Computed values

Compound; Space group; System; Theory; Remark; Result; measured
tetragonal HfBiSb; P4/nmm; 1/1 superlattice; vdW-DF-cx; -; near-Fermi-level density of states (DOS, window half-width ≈ 0.4 eV) 0.344 states/eV per atom; -
cubic Ta₆RhIr; Pm-3; -; r²SCAN; -; "ħω_p 3.8 eV; Fermi velocity v_F (rms) 0.53 ×10⁶ m/s; N(E_F) for both spins 0.33 per eV per atom; dimensionless electron–phonon coupling (EPC) strength λ 0.24; transport electron-phonon coupling constant 0.25; energy below which phonons contribute 50% of the transport coupling constant λ_tr 16 meV"; -
monoclinic Cs₂UO₂Br₄ (dicesium uranyl tetrabromide); P2₁/c; negative charge carriers (e⁻); r2SCAN + spin-orbit coupling; "The undoped crystal's own electrons and holes change the coefficient by 10 μV/K or more up to 10¹⁸ per cm³ at 900 K, and the second set's often at heavier doping and lower temperature too. Those values hang on the gap, and on giving electrons and holes the same relaxation time. r2SCAN usually makes a gap too narrow; The electrons are so heavy that they may hop rather than move in bands, which the calculation assumes"; "peak thermoelectric power factor per relaxation time at 300 K 0.20 ×10¹⁰ W/(m K² s); peak thermoelectric power factor per relaxation time at 600 K 0.15 ×10¹⁰ W/(m K² s); peak thermoelectric power factor per relaxation time at 900 K 0.12 ×10¹⁰ W/(m K² s)"; -
tetragonal NiInAtO₆; P4₂nm; -; HSE06; -; "computed direct band gap 0.83 eV; computed fundamental gap including spin–orbit effects 0.83 eV"; -
trigonal SrSnTeO₆; P312; N incorporated on the O sublattice; HSE06; -; "ε(+/0) − E_v 1.14 eV; E_c − ε(+/0) 3.45 eV; ε(0/-) − E_v 3.00 eV; E_c − ε(0/-) 1.59 eV"; -
cubic DyAs (dysprosium monoarsenide); Fm-3m; -; r²SCAN; -; volume 24.4 Å³ per atom; volume = 24.14 Å³/atom (diffraction)
Ca2BeSi2O7; P-421m; -; r²SCAN; signs depend on the cell's orientation; "r41 Pockels coefficient 0.06 pm/V; r63 Pockels coefficient 0.01 pm/V"; -
cubic La₃Cu₃Bi₄; I-43d; vacancy on the Bi sublattice, growth conditions giving the lowest defect formation energy; r2SCAN+rVV10 with HSE06 band edges; -; energy of defect formation with the Fermi level at the gap centre 2.30 eV; -
orthorhombic Ag₂GeS₃; Cmc2₁; with r2SCAN cell and atomic positions; B3LYP; -; computed direct band gap 2.04 eV; smallest direct gap = 2.13 eV (powder, UV-vis diffuse reflectance)
tetragonal Ni₂Cu₂Al₃; I4mm; -; HSE06; -; computed band gap E_g 0.00 eV; -
triclinic C₇H₁₀N₆O₈S; P-1; -; r2SCAN+rVV10; -; "S-site V_zz 21.3 ×10²¹ V/m²; quadrupole asymmetry parameter for sulfur 0.52; S NQCC (absolute value) 35.8 MHz; highest-frequency S NQR line 18.7 MHz"; -
orthorhombic Ba₃Y₂O₆; Pbam; -; r2SCAN shifted to the HSE06 gap; -; "RI at 589 nm (along a) 1.99; real part of the refractive index for E ∥ b at 589 nm 1.97; n_c(589 nm) 1.99"; -
non-crystalline Nb₂O₅; -; Cl interstitial, site-to-site average; HSE06; "this method failed its lab check; a learned potential made the glass"; effective electron–electron correlation energy U (charge state 0) -1.30 eV; -
trigonal MgGeTeO₆; P-31c; Tb incorporated on the Mg sublattice, equilibrated with the crystal's decomposition phases; r2SCAN with HSE06 band edges; further charges may be stable; "energy of formation for net charge +1 with the electron chemical potential at the VBM -2.21 eV; energy of formation for net charge -1 with the electron chemical potential at the VBM 7.16 eV"; -
Sr6GeSiN6; R-3; no spin; r²SCAN; -; volume 18.5 Å³ per atom; -
rock-salt yttrium(II) oxide; -; -; HSE06; -; computed band gap E_g 0.00 eV; -
tetragonal Y₂PdN₂; I4/mmm; -; r²SCAN; -; "Q_LSP (−ε′/ε″) at 633 nm 0.08; solar absorptance of an opaque sample 58 %; T_lum (film thickness 10 nm) 51 %; width of the energy range where the principal components of Re ε differ in sign 0.00 eV; mean imaginary part of the interband dielectric function from 800 to 2500 nm 13"; -
La2Pd3Cu2; Cmcm; -; r²SCAN; -; "bare intraband plasma frequency ħω_p 2.99 eV; smallest eigenvalue of the unscreened plasma frequency tensor 2.53 eV; lowest plasmon energy 10.30 eV; Q_LSP (−ε′/ε″) at 633 nm 0.05; solar absorptance of an opaque sample 45 %; T_lum (film thickness 10 nm) 30 %"; -
tetragonal CuGaSe₂ (103) covered by rhombohedral Sr₃P₂O₈ (01-15); -; -; r2SCAN+rVV10 with HSE06 band edges; -; "valence band offset ΔE_v (positive if lower in CuGaSe₂) -3.66 eV; conduction band offset ΔE_c (positive if lower in CuGaSe₂) 2.52 eV"; -
monoclinic Mn₃Te₄; C2/m; -; r²SCAN; -; N(E_F) with SOC 0.40 per eV per atom; -
trigonal MnIn(BF₄)₂; P-3m1; -; r2SCAN+U; -; "minimum boron–fluorine bond distance d_min 1.38 angstrom; minimum manganese–fluorine bond distance d_min 2.26 angstrom; minimum manganese–indium bond distance d_min 3.13 angstrom"; -
hexagonal ZrAgGa; P-62m; -; r²SCAN; -; D(E_F) 0.28 per eV per atom; -
orthorhombic BeGaAsTe; Pmn2₁; -; DD-RSH-CAM with spin-orbit coupling; -; computed band gap E_g 1.70 eV; -
tetragonal ScRhCu₂; P4/mmm; -; r²SCAN; -; lowest optical-branch frequency at the BZ center (negative for an imaginary mode) 152.5 cm⁻¹; -